Calculations on TiNbVAl (F-43m, no. 216) (double counting: fixed, bands: r2scan, kelvin: 600) with r²SCAN+DMFT at 600 K with a fixed double counting yield a smaller of the magnetic-ion shares of the valence and conduction band edge states in DMFT, taken as 0 when no gap exists or a wide band sets it of 0.00 % and an electronic heat capacity coefficient by DMFT of 12.8 mJ/(mol K²).
Calculations on Hf3TiN (C2/m) with PBEsol+DMFT at 600 K with a fixed double counting yield a smaller of the magnetic-ion shares of the valence and conduction band edge states in DMFT, taken as 0 when no gap exists or a wide band sets it of 0.00 % and an electronic heat capacity coefficient by DMFT of 14.5 mJ/(mol K²).
With PBEsol+DMFT at 600 K with a fixed double counting, we obtain for KNi2S2 (I4/mmm, no. 139) a smaller of the magnetic-ion shares of the valence and conduction band edge states in DMFT, taken as 0 when no gap exists or a wide band sets it of 0.00 % and an electronic heat capacity coefficient by DMFT of 25.25 mJ/(mol K²). In experiments on it, the Sommerfeld coefficient is 68 mJ/(mol K²) (from 1.8 to 20 K, from the heat capacity, on a polycrystal).
Calculations on Ti6Fe7Zn5 (P63/mmc, no. 194) with r²SCAN+DMFT at 600 K with a fixed double counting yield a smaller of the magnetic-ion shares of the valence and conduction band edge states in DMFT, taken as 0 when no gap exists or a wide band sets it of 0.00 % and an electronic heat capacity coefficient by DMFT of 130 mJ/(mol K²).